Calculated properties

Crystal, Space group, System, Theory, Remark, Result, observed
Pd, -, at 8 GPa, AM05, -, cell volume per atom 14.1 A^3/atom, Pd (Fm-3m) at ambient pressure: volume 14.71 Å³/atom (diffraction)
zinc cobalt tungsten oxide (Zn₂CoWO₆), "R3, no. 146", -, r²SCAN+U, -, largest atomic magnetic moment 2.60 Bohr magnetons; magnetization 0.00 T; energy gain of the FM state over the most stable alternative spin configuration -4 meV per magnetic atom, -
Sr₂NH, "R-3m, no. 166", -, r²SCAN+D4, -, computed lowest direct bandgap 2.145 eV, -
KCu4S3, P4/mmm, "Br substituting for S (8-fold site), 1 in 12", vdW-DF-cx, doubtful, electronic DOS in a window of about ±0.4 eV centered on the Fermi energy 0.326 states/eV per atom, -
strontium lanthanum scandium oxide (SrLaScO₄), "Cmcm, no. 63", -, r2SCAN, -, ρ 5.27 g/cm3; decomposition energy (negative if stable) 459 meV per atom; E_coh per atom 6.15 eV/atom, -
Cs2NaInCl6, Fm-3m, -, r2SCAN, -, cell volume per atom 29.6 A^3/atom, -
BaZn₂ intermetallic, "Imma, no. 74", -, PBEsol, -, cell volume per atom 24.4 A^3/atom, -
H₅O₂F, "P2₁2₁2, no. 18", -, r²SCAN+rVV10, -, magnetic moment per atom 0.00 μ_B/atom, -
Sb2SSeTe, R3m, "sheet, 1 layer", PBE+D3, -, energy of cleavage 0.47 J m-2, -
KHSO₄, "P2₁2₁2₁, no. 19", -, r2SCAN, -, ρ 2.19 g/cm3; E_coh per atom 4.15 eV/atom, KHSO4 (Pbca): density 2.35 g/cm³ (293 K)
ScGa₃Al₂ intermetallic, "P-3m1, no. 164", -, r2SCAN, -, "flat-surface solar absorptance 23 %; plasmonic quality factor −ε_1/ε_2 at 633 nm 0.60; reflectance (633 nm) 75 %; T_vis (daylight, 10 nm thick film) 10 %; polarization-dependent reflectance difference (633 nm) 0 points; plasma frequency anisotropy ω_p,mid/ω_p,max along the principal axes 1", -
WMoCl4, Cm, -, r²SCAN+U+rVV10, -, largest atomic magnetic moment 2.39 Bohr magnetons; magnetization 0.00 T, -
indium copper antimonide (InCu₂Sb), "P-6m2, no. 187", -, PBE, -, electronic DOS in a window of about ±0.2 eV centered on the Fermi energy 0.316 states/eV per atom; Fermi-surface average of v_F 9.732 10⁵ m/s, -
GaInPSb, "P4mm, no. 99", lattice parameters set to InGaAsSb values, r2SCAN, -, electronic DOS in a window of about ±0.2 eV centered on the Fermi energy 0.351 states/eV per atom; Fermi-surface average of v_F 8.205 10⁵ m/s, -
calcium lanthanum selenide (CaLa₂Se₄), "P4/mmm, no. 123", -, r²SCAN+rVV10, -, cell volume per atom 30.9 A^3/atom, -
zinc-blende BP, "F-43m, no. 216", +1.2% strain applied along the [111] axis, PBE0, -, computed lowest direct bandgap 4.878 eV, "BP (F-43m): smallest direct gap 4.25 eV (film, photo- and electroreflectance)"